Task: give the experimental result for CoH7C3NO7 (P212121, 76 atoms per cell, 293 K, diffraction).
Answer: unit cell volume 775.9 Å³

Q: What unit cell volume has been measured for Cs2UO4 (I4/mmm, Z = 2, ceramic, 298 K, spark plasma sintered sample, powder XRD)?
A: 286.1 Å³.

Q: What unit cell volume has been measured for CuH6C4O6 (P21/c, 34 atoms per cell, 290 K, diffraction)?
A: 331.8 Å³.

Q: What unit cell volume has been measured for NpCo2 (Fd-3m, Z = 8, powder diffraction)?
A: 349.4 Å³.

Q: What unit cell volume has been measured for EuAl3Pd2 (P6/mmm, 18 atoms per cell, diffraction)?
A: 331.3 Å³.

Task: give the experimental result for Ba2CaMgAl2F14 (C2/c, 80 atoms per cell, diffraction).
Answer: unit cell volume 1028 Å³

Task: give the experimental result for MgP4O11 (P21/c, Z = 4, diffraction).
Answer: unit cell volume 826.8 Å³

Q: What unit cell volume has been measured for VSe2 (CdI2 type, P-3m1, 3 atoms per cell)?
A: 59.79 Å³.

Task: give the experimental result for In3Tm (ordered Cu3Au type, Pm-3m, 4 atoms per cell).
Answer: unit cell volume 94.88 Å³

Q: What unit cell volume has been measured for Cr5Si3 (Mn5Si3 type, P63/mcm, 16 atoms per cell, stabilised by about 1 wt% carbon impurity, X-ray diffraction)?
A: 200.1 Å³.

Q: What unit cell volume has been measured for DyNiSn (Pnma, Z = 4, single crystal, single-crystal XRD)?
A: 242.3 Å³.

Q: What unit cell volume has been measured for LiH9C5O2 (P21/c, 68 atoms per cell, 298 K, diffraction)?
A: 626.1 Å³.

Q: What unit cell volume has been measured for BaF2 (Fm-3m, 12 atoms per cell)?
A: 237.2 Å³.

Task: give the experimental result for La2Si2O7 (P-1, 44 atoms per cell, diffraction).
Answer: unit cell volume 579.4 Å³

Q: What unit cell volume has been measured for Zr2SC (P63/mmc, Z = 2, powder XRD)?
A: 122.4 Å³.

Q: What unit cell volume has been measured for Rb3V5O14 (P31m, Z = 1, 296 K, diffraction)?
A: 346.6 Å³.

Q: What unit cell volume has been measured for LuB4 (tetragonal, P4/mbm, 20 atoms per cell)?
A: 196.7 Å³.

Task: give the experimental result for Ce2BiN (P4/nmm, 8 atoms per cell).
Answer: unit cell volume 212.2 Å³

Q: What unit cell volume has been measured for NdMn2Si2 (I4/mmm, Z = 2, diffraction)?
A: 171.7 Å³.

Q: What unit cell volume has been measured for PaN (Fm-3m, Z = 4)?
A: 128.8 Å³.

Q: What unit cell volume has been measured for SmInAg2 (Fm-3m, Z = 4, diffraction)?
A: 343.1 Å³.

Q: What unit cell volume has been measured for TaCo2 (C36, P63/mmc, Z = 8)?
A: 298.8 Å³.

Task: give the experimental result for PuPt3 (Cu3Au type, Pm-3m, Z = 1).
Answer: unit cell volume 69.27 Å³

Q: What unit cell volume has been measured for Mg3Bi2 (P-3m1, 5 atoms per cell)?
A: 138 Å³.